Computed values

We ran r²SCAN on AlNi₃Ca₂As₄ in P4̄m2 and found that its interband imaginary permittivity ε″ at 3 eV is 12 and its interband imaginary permittivity ε″ at 5 eV is 9.2.

When Y2Mo4O15 in P21/c (on the r2SCAN structure) is calculated with r2SCANh, the theoretical E_gap is 4.6 eV. In experiments on Y2Mo4O15 (P21/c), the band gap is 3.5 eV (monoclinic, powder, UV-vis diffuse reflectance).